Computed values

Q: What does r²SCAN+rVV10 give for C15H15N3O5S [P-1]?
A: The principal EFG component Vzz at the S site is 0.98 ×10²¹ V/m², the EFG asymmetry parameter η at the S site is 0.62, the absolute value of the nuclear quadrupole coupling constant of sulfur is 1.65 MHz and the highest nuclear quadrupole resonance frequency of sulfur is 0.873 MHz.

Q: What does r2SCAN meta-GGA give for FeRh5 [Cmmm]?
A: The principal EFG component Vzz at the Fe site is -0.11 ×10²¹ V/m² and the EFG asymmetry parameter η at the Fe site is 0.74.

Q: What does r2SCAN meta-GGA give for Heusler ScNi2Sn [Fm-3m]?
A: The mean on-site force constant Φii of Sc is 142 N/m, the mean on-site force constant Φii of Ni is 62 N/m and the mean on-site force constant Φii of Sn is 153 N/m.

Task: estimate the r2SCAN meta-GGA result for ordered Ba0.5Ca0.5Mg5 [Pmmm].
Answer: shortest Mg–Mg distance 3.04 Å, shortest Ca–Mg distance 3.48 Å and shortest Ba–Mg distance 3.64 Å

Task: estimate the r²SCAN+rVV10 result for the Pb(001)–WSi2(101) interface.
Answer: interfacial cleavage energy 1.34 J/m2, work of adhesion (lesser of the work of separation and twice the metal surface energy) 0.93 J/m2, wetting angle 0 degrees and interface distance d_int 2.21 Å

Task: estimate the r2SCAN meta-GGA result for Ba2RhAuGa [P4/nmm].
Answer: plasma frequency ωp 2.27 eV, rms electron group velocity at EF 3.65 ×10⁵ m/s, figure of merit ρ0λ 37.2 ×10⁻¹⁶ Ω m², minimum plasma energy ħω_p 1.15 eV, maximum Drude plasma frequency 2.66 eV and ρλ product along the best axis 28.1 ×10⁻¹⁶ Ω m²

Task: estimate the r2SCAN meta-GGA result for the (100) Pt4B3 surface [C2/c].
Answer: γ_surf 1.18 J/m2

Task: estimate the MACE-MPA-0 (machine-learned potential) result for ZrAgPdAu [Pmmm].
Answer: V/N 18.4 Å³ per atom

Task: estimate the r²SCAN+rVV10 result for C28H28N2O8 [P-1].
Answer: V/N 9.3 Å³ per atom

In the lab, RhAs2 (P21/c) shows an optical gap of 1.15 eV (powder, 298 K, diffuse reflectance).
Task: estimate the r2SCAN meta-GGA result for RhAs2 (rhodium diarsenide) [P21/c].
Answer: calculated direct band gap 0.54 eV

Task: estimate the HSE06 hybrid DFT result for C16H17NO4 [P21].
Answer: calculated direct band gap 4.58 eV and calculated band gap including spin-orbit coupling 4.53 eV

Task: estimate the PET-MAD-S 1.6 (machine-learned potential) result for LiZn2GaPb [I-4m2] (remark: without LO-TO splitting).
Answer: ω_max(Γ) 245 cm^-1

Task: estimate the r²SCAN+SOC result for RbRaVS4 [P21/m].
Answer: valence-band spin splitting Δv 0.00 meV, k-linear spin-splitting coefficient of the valence band 0.00 eV Å, conduction-band spin splitting Δc 0.00 meV and conduction-band spin-splitting constant α 0.00 eV Å

When CaZn2P2 (P-3m1) is measured, the surface ionisation energy is 5 eV (powder, photoelectron yield spectroscopy).
Task: estimate the HSE06 hybrid DFT result for the (10-11) CaZn2P2 surface [P-3m1] (outermost layer Zn, subsurface P, from the bulk band edges).
Answer: surface ionization potential 4.13 eV

Task: estimate the r2SCAN meta-GGA result for Y2Ni3CuGa4 [P-4m2].
Answer: V/N 16.2 Å³ per atom

Task: estimate the r2SCAN meta-GGA result for Zr3O [P6322].
Answer: shortest Zr–O distance 2.27 Å

Q: What does r2SCAN meta-GGA give for CdFeO4 [P2/c]?
A: The phonon mean free path at 50% cumulative lattice thermal conductivity at 300 K (BTE, r2SCAN) is 7.4 nm and the 4ph scattering rate Γ_4ph normalised by the total rate for heat-carrying modes at 300 K (BTE with r2SCAN force constants) is 7.0 %.

Task: estimate the r2SCAN meta-GGA result for Sr2Mg4AgAu3 [P-4m2].
Answer: luminous transmittance T_lum for a 10 nm thin film 37 %, spectral width of the hyperbolic regime 0.00 eV and average imaginary part of the interband relative permittivity (800–2500 nm) 43

Q: What does r2SCAN meta-GGA give for P on Sn's site in amorphous ZnSnO3 (mean over sites, Fermi level at the valence band's top, against black P and grey Sn) (remark: the same calculation in HSE06 failed its lab check; a learned potential made the glass; only 3 of 6 sites gave a value)?
A: The ΔEf (charge state -1) is 1.53 eV.

Q: What does r²SCAN+rVV10 give for K2BiScTe4 [P2/m] (at 300 K)?
A: The phonon thermal conductivity along the a axis is 2.0 W/m-K, the lattice thermal conductivity κl in the b direction is 2.3 W/m-K and the lattice part of the thermal conductivity along c is 1.4 W/m-K.

Q: What does r²SCAN+rVV10 with HSE06 band edges give for F on Se's site in CsYCdSe3 [Cmcm] (site 8f at 0 0.38 0.54, in the growth that favours it most) (remark: further charges may be stable)?
A: The defect formation energy with EF halfway between the VBM and CBM is 1.50 eV.

Task: estimate the HSE06+SOC result for p-type conduction in Ca(N3)2 (calcium azide) [Fddd].
Answer: Seebeck coefficient at 300 K and a carrier concentration of 1e+18 cm⁻³ 814 uV/K, Seebeck coefficient at 300 K and a carrier concentration of 1e+19 cm⁻³ 615 uV/K, Seebeck coefficient at 300 K and a carrier concentration of 1e+20 cm⁻³ 417 uV/K and Seebeck coefficient at 300 K and a carrier concentration of 1e+21 cm⁻³ 215 uV/K

Q: What does r2SCAN meta-GGA give for GdPd2Ag [P4/mmm]?
A: The net magnetization is 0.00 μB/atom.

Task: estimate the r²SCAN+U result for SrV2O4 [Pmmn].
Answer: second-order elastic constant C11 259 GPa, second-order elastic constant C12 52.7 GPa, second-order elastic constant C13 74.6 GPa, second-order elastic constant C22 261 GPa, second-order elastic constant C23 71.3 GPa and second-order elastic constant C33 221 GPa